Computed values

* Zr24AsO47 (P1): DFT-PBEsol maximum local magnetic moment 0.23 μB, μ_0M_s 0.00 T, energy of the lowest non-ferromagnetic order relative to the ferromagnetic state -4 meV per magnetic atom
* BiCuF8 (P21/c): HSE06+D3 maximum local magnetic moment 1.29 μB, μ_0M_s 0.00 T, energy of the lowest non-ferromagnetic order relative to the ferromagnetic state -103 meV per magnetic atom
* MgAl6TcSi16O40(O2)4 (P1): r2SCAN+rVV10 (remark: the magnetic order is undecided) maximum local magnetic moment 1.63 μB, μ_0M_s 0.04 T, energy of the lowest non-ferromagnetic order relative to the ferromagnetic state 0.0 meV per magnetic atom
* Mn2Ga2S5 (P-3m1): r2SCAN+rVV10 maximum local magnetic moment 4.26 μB, μ_0M_s 0.00 T, energy of the lowest non-ferromagnetic order relative to the ferromagnetic state -61 meV per magnetic atom
* Ba16WGe16Si15 (R3): DFT (r2SCAN) maximum local magnetic moment 1.00 μB, μ_0M_s 0.00 T, energy of the lowest non-ferromagnetic order relative to the ferromagnetic state -7 meV per magnetic atom
* Mn3Co4Ge (R-3m): DFT (r2SCAN) maximum local magnetic moment 3.12 μB, μ_0M_s 1.65 T, magnitude of the spin polarization at the Fermi level 96.4 %, energy of the lowest non-ferromagnetic order relative to the ferromagnetic state 13 meV per magnetic atom
* Ce3CoGe3 (Imm2): DFT (r2SCAN) maximum local magnetic moment 1.17 μB, μ_0M_s 0.20 T, magnitude of the spin polarization at the Fermi level 76 %
* trirutile-type NiTa2O6: r2SCAN+U maximum local magnetic moment 1.71 μB, μ_0M_s 0.00 T, energy of the lowest non-ferromagnetic order relative to the ferromagnetic state -3.8 meV per magnetic atom; vs experimental value: ordered moment = 1.6 μB (for Ni, 1.5 K, neutron powder diffraction)
* Ba6In5N (R-3c): r2SCAN+rVV10 (remark: the magnetic order is undecided) maximum local magnetic moment 0.05 μB, μ_0M_s 0.03 T, magnitude of the spin polarization at the Fermi level 5 %
* Sc2CrMoN4 (C2): DFT (r2SCAN) maximum local magnetic moment 2.35 μB, μ_0M_s 0.00 T, energy of the lowest non-ferromagnetic order relative to the ferromagnetic state -47 meV per magnetic atom
* FeAuSe2 (Ibam): r2SCAN+rVV10 maximum local magnetic moment 3.32 μB, μ_0M_s 0.00 T, magnitude of the spin polarization at the Fermi level 0.00 %, energy of the lowest non-ferromagnetic order relative to the ferromagnetic state -297.9 meV per magnetic atom
* CuTiS2 (P63/mmc): r2SCAN+rVV10 (remark: the magnetic order is undecided) maximum local magnetic moment 0.70 μB, μ_0M_s 0.19 T, magnitude of the spin polarization at the Fermi level 18 %, energy of the lowest non-ferromagnetic order relative to the ferromagnetic state 0.0 meV per magnetic atom
* ScMnPt2 (Fm-3m): DFT (r2SCAN) maximum local magnetic moment 4.22 μB, μ_0M_s 0.84 T, magnitude of the spin polarization at the Fermi level 5 %, energy of the lowest non-ferromagnetic order relative to the ferromagnetic state 12 meV per magnetic atom
* FeSb3O7 (P21): DFT (r2SCAN) maximum local magnetic moment 3.78 μB, μ_0M_s 0.00 T, energy of the lowest non-ferromagnetic order relative to the ferromagnetic state -50 meV per magnetic atom
* rocksalt MnO (Fm-3m): r2SCAN+U maximum local magnetic moment 4.25 μB, μ_0M_s 0.00 T, energy of the lowest non-ferromagnetic order relative to the ferromagnetic state -71 meV per magnetic atom; vs experimental value: ordered moment = 4.58 μB (for Mn)